Crystal & Space group & System & Functional & Remark & Result & lab value \\
\hline
O$_8$V$_2$W & P1, No. 1 & - & PET-OMat-S (machine-learned potential) & - & volume 13.4 Å³/atom & - \\
Ba$_2$GaHO$_{14}$P$_4$ & P$\bar{1}$, No. 2 & - & r²SCAN & - & calculated band gap 6.16 eV & - \\
BaCrF5 & P212121 & - & r2SCAN+U & - & magnetic moment 0.00 μB/atom & - \\
O$_5$PdSe$_2$ & C2/c, No. 15 & Cl$_\text{O}$, site 8f at 0.13 0.23 0.13 & r2SCAN+rVV10 with HSE06 band edges & - & zero phonon line (hole capture at charge 0) 1.76 eV; relaxation energy (hole capture at charge 0) 0.45 eV; mean phonon energy (hole capture at charge 0) 44 meV; lower bound on the Huang Rhys factor (hole capture at charge 0) 10.1; classical barrier to nonradiative capture (hole capture at charge 0) 0.97 eV; emission peak if radiative (hole capture at charge 0) 1.32 eV & - \\
palmierite-type Ba$_3$V$_2$O$_8$(0001) covered by paraelectric BaAl$_2$O$_4$(0001) & - & - & r2SCAN+rVV10 with HSE06 band edges & - & valence offset (film less substrate) 0.71 eV; conduction offset (film less substrate) 1.00 eV & - \\
CaIr$_2$SiZn & P4/nmm, No. 129 & - & r²SCAN & - & nearest neighbours (Ir–Si) 2.32 Å; nearest neighbours (Ir–Zn) 2.55 Å; nearest neighbours (Ca–Ir) 3.06 Å & - \\
BaLa$_2$Ni & R3m, No. 160 & - & MACE-MPA-0 (machine-learned potential) & without LO-TO splitting & highest zone-center phonon 120 cm-1 & - \\
LiPtTaZn & F$\bar{4}$3m, No. 216 & - & GGA-PBEsol & - & lowest optical phonon at the zone centre (negative if imaginary) 162.0 cm⁻¹; birefringence (extraordinary less ordinary index) 0.000 & - \\
Cs$_2$LiO$_4$V & Cmc2$_1$, No. 36 & - & r²SCAN & - & volume 18.9 Å³/atom & volume 19.02 Å³/atom (diffraction) \\
IrO$_6$TeZn & P$\bar{3}$1c, No. 163 & - & r²SCAN & - & rms displacement along one axis at 0 K (Zn) 0.045 Å; rms displacement along one axis at 0 K (Ir) 0.026 Å; rms displacement along one axis at 0 K (Te) 0.029 Å; rms displacement along one axis at 0 K (O) 0.053 Å & - \\
CoH$_6$NaSr & F$\bar{4}$3m, No. 216 & - & r²SCAN & - & volume 10.5 Å³/atom & - \\
ordered Al$_2$CTe$_{0.125}$S$_{0.875}$ & I$\bar{4}$, No. 82 & - & r2SCANh & - & calculated band gap with spin-orbit coupling 2.04 eV; density 2.93 g/cm³; energy above competing phases 37 meV/atom & - \\
Br$_7$Cs$_2$Hg$_2$Rb & I4/mmm, No. 139 & - & r2SCAN+rVV10 & - & energy above hull 22 meV/atom; cohesive energy 2.49 eV/atom; density 5.01 g/cm³; formation energy with spin-orbit coupling -1.295 eV/atom & - \\
Pm-3m SrTiO3(110) on P-3m1 Cs2PtC2(10-10) & - & - & r2SCAN+rVV10 with HSE06 band edges & - & valence offset (film less substrate) -3.23 eV; conduction offset (film less substrate) -1.41 eV & - \\
SSe$_3$SnZn$_2$ & Cm, No. 8 & - & PBEsol+U & doubtful: it includes the strain energy of another functional's geometry & energy of mixing from Zn2SnSe4 and Zn2SnS4 in the I-42m structure 2.865 meV/atom & - \\
Mg$_4$Pd$_5$Sc & P4/mmm, No. 123 & - & r²SCAN & - & elastic constant (C11) 122 GPa; elastic constant (C12) 99.6 GPa; elastic constant (C13) 95.1 GPa; elastic constant (C33) 129 GPa; elastic constant (C44) 49.7 GPa; elastic constant (C66) 66.1 GPa & - \\
Al$_5$CaZn$_7$ & Imm2, No. 44 & - & r²SCAN & - & unscreened plasma energy of free electrons 5.59 eV; least unscreened plasma energy over polarisations 4.60 eV; lowest plasmon 13.31 eV; plasmonic quality −ε1/ε2 at 633 nm 0.68; sunlight absorbed by an opaque piece 22 %; daylight through a 10 nm film 10 % & - \\
Cu$_{12}$GaGe$_3$ & P4/mmm, No. 123 & - & r²SCAN & - & interband ε2 (0.5 eV) 62; interband ε2 (0.75 eV) 33; interband ε2 (1 eV) 33; interband ε2 (1.25 eV) 25; interband ε2 (1.5 eV) 17; interband ε2 (2 eV) 5.3 & - \\
AuInSe$_2$ & R$\bar{3}$m, No. 166 & - & r2SCAN+rVV10 & - & density 7.21 g/cm³; energy above competing phases 62 meV/atom; cohesive energy 3.32 eV/atom & - \\
Ga$_5$N$_3$O$_3$ & Pmm2, No. 25 & - & HLE16 & - & electron effective mass 0.32 m_e & - \\
Ti–O glass (33.3 at.% Ti and 66.7 at.% O) & - & Co$_\text{i}$, mean over sites, Fermi level at the valence band's top, against fcc Co & r²SCAN & the same calculation in HSE06 failed its lab check; a learned potential made the glass & formation energy (charge +3) -5.17 eV; formation energy (charge +2) -4.11 eV; formation energy (charge +1) -1.59 eV; formation energy (charge 0) 1.26 eV & - \\
ordered BaZn$_2$Sn$_{0.5}$Si$_{1.5}$ & P$\bar{4}$m2, No. 115 & - & r²SCAN & - & electrons per atom (filled shells, Sn 5p) 3.4; band centre from the Fermi level (filled shells, Sn 5p) -3.11 eV; electrons per atom (filled shells, Si 3p) 3.9; band centre from the Fermi level (filled shells, Si 3p) -2.59 eV & - \\
Hf$_3$S$_4$Te$_2$ & C2/m, No. 12 & +2% biaxial strain in the (100) plane, other dimensions held & HISS & doubtful & calculated smallest direct gap 0.351 eV & - \\
Fe$_2$O$_7$Ti$_2$ & Cc, No. 9 & - & HSE06 & - & mean altermagnetic splitting in HSE06 0.057 eV & - \\
GaYZn$_3$ & I4mm, No. 107 & - & r²SCAN & - & shear modulus 48.9 GPa; Young's modulus 124 GPa; Poisson ratio 0.26; density 6.63 g/cm³; hydrostatic bulk modulus 87.1 GPa; universal anisotropy index 0.23 & - \\
Ir$_2$La$_3$ & P$\bar{3}$m1, No. 164 & - & r²SCAN & - & permittivity at 633 nm (ε1) 12; permittivity at 633 nm (ε2) 12 & - \\
CuHf$_3$Rh$_2$ & P4/mmm, No. 123 & - & r²SCAN & - & elastic constant (C11) 208 GPa; elastic constant (C12) 175 GPa; elastic constant (C13) 136 GPa; elastic constant (C33) 233 GPa; elastic constant (C44) 57.8 GPa; elastic constant (C66) 61.8 GPa & - \\
yttrium(III) iodide & R$\bar{3}$, No. 148 & - & r2SCAN+rVV10 & - & electron effective mass 1.60 m_e & - \\
O$_6$Sc$_3$Y & P2$_1$/m, No. 11 & - & r²SCAN & - & volume 11.5 Å³/atom & - \\
Cd$_4$S$_3$Se$_2$Sn & C2/m, No. 12 & - & r²SCAN & - & formation energy -0.63 eV/atom & - \\
cubic antiperovskite Ca$_3$GeO & - & - & HSE06 & - & lowest optical phonon at the zone centre (negative if imaginary) 106.0 cm⁻¹ & - \\
CoCuSc & Imma, No. 74 & - & r2SCAN + SOC & - & magnetic anisotropy constant 0.47 MJ/m³; magnetic anisotropy energy 0.12 meV per magnetic atom; magnetic anisotropy field 5.1 T; magnetic hardness parameter 3.30; bound on the energy product 11 kJ/m³; spin magnetisation 0.23 T & - \\